SrSi (strontium monosilicide) in Cmcm by PBEsol → calculated band gap 0.0 eV
GaAsO4 in I41md by HSE06 → calculated band gap 2.5 eV
Eu-Ga compound EuGa2 in P63/mmc by PBE → calculated band gap 0.0 eV
Na2CaZn3As4 (sodium calcium zinc arsenide) in Imm2 by HSE06 → calculated band gap 0.2 eV
Li3Al2Nb3O12 (lithium aluminum niobium oxide) in R-3 by HSE06 → calculated band gap 4.4 eV
CsSb3Te2 in P-3m1 by HSE06 → calculated band gap 0.6 eV
AlVO4 (aluminum orthovanadate) in Cmcm by HSE06 → calculated band gap 4.8 eV
Cs2AuBi in Cmme by HSE06 → calculated band gap 1.4 eV
K2NiF4-type barium orthoplumbate by G0W0 with spin-orbit coupling → calculated band gap 2.7 eV; vs experiment: band gap = 1.45 eV (powder, diffuse reflectance)
Mg3Ni5Ga2H3 (magnesium nickel gallium hydride) in Pmmm by r²SCAN → calculated band gap 0.0 eV
Sr2ScTaO6 (strontium scandium tantalum oxide) in C2/m by HSE06 → calculated band gap 5.0 eV
Na3CuC4 (sodium copper carbide) in R3m by r²SCAN → calculated band gap 2.6 eV
Zn4FeScO7 (zinc iron scandium oxide) in P3m1 by r2SCAN+U → calculated band gap 1.8 eV
KLaZrTiO6 in I-4, +3% biaxial strain in the (001) plane by LAK → calculated band gap 3.0 eV
stishovite (silicon dioxide) in P42/mnm, at 2 GPa by GW (G0W0 from PBEsol) → calculated band gap 8.4 eV; vs experiment: SiO2 (P42/mnm) at ambient pressure: optical gap = 8.75 eV (single crystal, 290 K, optical absorption threshold)
MgZnSnO4 (magnesium zinc tin oxide) in Pmc21 by PBE → calculated band gap 1.8 eV
MoReS2Se2, 2D sheet, +1.6% biaxial strain in its plane by PBEsol → calculated band gap 0.0 eV
Hg4F9 (mercury fluoride) in P-42m by HSE06 → calculated band gap 0.0 eV
SrMgSi in Pnma by HSE06 → calculated band gap 0.4 eV
AgCl (silver(I) chloride) in Fm-3m, on the lattice of AgBr by PW91 → calculated band gap 1.0 eV; vs experiment: unstrained AgCl (Fm-3m): band gap = 3.2 eV (298 K)
Ca6ZrO8 (calcium zirconium oxide) in Fm-3m, start: r²SCAN by GW (G0W0 from r2SCAN) → calculated band gap 6.8 eV
2H-carborundum in P63mc, +3% biaxial strain in the (0001) plane by GW (G0W0 from PBE) → calculated band gap 3.2 eV; vs experiment: unstrained SiC (2H, P63mc): band gap = 3.33 eV (indirect, exciton gap)
YPaO4 (yttrium protactinium oxide) in I41/amd, (110) surface, 7.5 Å film by r2SCAN0 → calculated band gap 5.6 eV
Ba3U4O13 (barium uranium oxide) in I4/mmm by r²SCAN → calculated band gap 0.5 eV